[PBE+D3(BJ)] ordered TaS₀.₅Se₁.₅ (Pm), two-dimensional structure, 2-layer: energy of cleavage = 0.58 J m-2
[PBE0] BaZr₂F₁₀ (barium zirconium fluoride) (C2/c): cell volume per atom = 20.1 Å³ per atom
[r2SCAN+rVV10] LiGdCl₄ (lithium gadolinium chloride) (I4₁/a) (remark: the magnetic order is undecided): net magnetic moment μ = 1.17 μB/atom
[r2SCAN+rVV10] KCu₃Se₃ (potassium copper selenide) (Fmmm): cell volume per atom = 22.2 Å³ per atom
[DFT (r2SCAN)] Na2CdHfF8 (I-4): ΔHf = -3.35 eV/atom
[an optimally tuned hybrid with spin-orbit coupling] vacancy-ordered double perovskite Cs₂HfBr₆ (Fm3̄m): calculated bandgap energy = 5.86 eV
[hybrid DFT (HSE06)] KLiCoH5 (Amm2): calculated smallest direct band-gap energy Eg,dir = 3.25 eV
[hybrid DFT (HSE06)] Rb2AuI (P4/mmm): calculated bandgap energy = 1.89 eV
[DFT (r2SCAN)] Ca2MgTeO6 (P-1): ΔHf = -2.48 eV/atom
[PBEsol+DMFT at 600 K, paramagnetic] olivine Mn₂GeO₄, double counting: following, kelvin: 600: PM-phase electronic gap within DMFT = 3.1 eV, largest long-lived local moment along one axis in paramagnetic DMFT = 4.9 Bohr magnetons, largest equal-time local moment along one axis in DMFT = 4.88 Bohr magnetons
[r2SCAN+rVV10] TlI₂ (thallium iodide) (P1̄): lowest optical phonon frequency at Γ = 18 cm⁻¹, frequency of the highest optical mode at the Γ point (LO–TO splitting included) = 154 cm⁻¹
[PET-OMAD-S (machine-learned potential)] ordered Mg₀.₇₅Zn₀.₂₅Te (P4̄3m): bulk elastic modulus = 37 GPa
[r2SCAN] Cd-doped GaAs (10^17.5 cm⁻³) grown at 475 °C with an anion share of 0.4: common logarithm of the number of holes per cubic centimeter = 17.44, EA − EV = 0.0278 eV, solute supersaturation Δμ = -0.295 eV
[HSEsol] elpasolite Cs₂NaLaI₆: cell volume per atom = 47.4 Å³ per atom
[r2SCAN+U] CaMnO₃ (calcium manganese oxide) (Fddd): maximum on-site magnetic moment = 2.65 Bohr magnetons, magnetic polarization J = 0.00 T, FM stabilisation energy against the most favourable competing order = -14.5 meV per magnetic atom [measured: CaMnO3 (orthorhombic perovskite, Pnma): ordered moment = 2.75 μB (for Mn)]
[r2SCAN+U] Li3Fe2PdF12 (P21/c): maximum on-site magnetic moment = 4.03 Bohr magnetons, magnetic polarization J = 0.00 T, FM stabilisation energy against the most favourable competing order = -39 meV per magnetic atom
[DFT (PBEsol)] intermetallic TiNbCu₂ (Pmmm): wavenumber of the lowest-lying optical phonon at the Brillouin zone centre (negative if imaginary) = 125.1 cm⁻¹
[DFT (r2SCAN)] Li₂SnTeO₆ (R3), temperature: 300, carriers: electrons, doping: 19: μe (AMSET, 300 K, second-best axis) = 68 cm² V⁻¹ s⁻¹, relative contribution of polar optical phonons to electron scattering in the pure crystal at 300 K = 94 %, polar optical phonon scattering rate of electrons in the pure crystal at 300 K = 44.3 per ps, electron mobility at n = 10¹⁹ cm⁻³ and 300 K (AMSET) = 70 cm² V⁻¹ s⁻¹, AMSET n-type conductivity at 300 K for n = 10¹⁹ cm⁻³ = 113 S/cm, maximum n-type thermoelectric figure of merit at 300 K for an assumed κL = 0.10
[DFT (PBE)] NaNbO₃ (sodium niobium oxide) (Pm3̄m): cell volume per atom = 12.6 Å³ per atom [measured: volume = 12.24 Å³/atom (diffraction)]
[r2SCAN, for the best-conducting or the mean polarisation] Mg4Cd2In2Te (P-3m1): lowest plasmon resonance energy (max-conductivity or avg. polarization) = 11.63 eV
[DFT (PBEsol)] α-LiAlO2 (R-3m), -4.5% uniaxial strain along [0001], other dimensions held: calculated min. direct gap = 6.599 eV
[GFN1-xTB (tight binding)] AlB₃P₄ (Imm2): mean density of states in a window of roughly ±0.2 eV centred on EF = 0.138 states/eV per atom
[hybrid DFT (HSE06)] TlFeS2 (Ima2): net magnetic moment μ = 0.00 μB/atom
[DFT (PBEsol)] ScAlN2 (R-3m), +3.38% shear strain between [0001] and [11-20]: wavenumber of the lowest-lying optical phonon at the Brillouin zone centre (negative if imaginary) = 206.9 cm⁻¹, relative permittivity εr (electronic contribution, averaged over directions) = 8.057, direction-averaged n(0) = 2.838
[DFT (r2SCAN)] CaCoN (P4/mmm): ρ = 4.16 g/cc, signed distance to the hull of all other phases (positive above) = 22 meV/atom, cohesive energy per atom = 4.55 eV/atom
[DFT (r2SCAN)] rhombohedral CsPbF₃: stabilisation energy of the polar phase relative to the non-polar reference = 4.8 meV/atom, polarization switching barrier = 4.8 meV/atom
[DFT (PBEsol)] AuGaO2 (P63/mmc) (remark: without LO-TO splitting): highest Γ-point phonon frequency = 694 cm⁻¹
[DFT (PBE)] LiGd₂MnO₆ (lithium gadolinium manganese oxide) (P2₁/c): ΔHf = -2.58 eV/atom
[DFT (PBEsol)] InAl₂Sb₂As (P3m1), 6 GPa: calculated bandgap energy = 0.62 eV
[PET-OMAD-S (machine-learned potential)] C15 LaPt2 (Fd-3m): cell volume per atom = 19.6 Å³ per atom [measured: volume = 19.43 Å³/atom (diffraction)]
[hybrid DFT (HSE06)] Hg₂SbF₇ (C2/m): calculated smallest direct band-gap energy Eg,dir = 3.99 eV
[RPBE] WMo6 (C2/m), (001) surface, 10.4 Å film: workfunction = 3.11 eV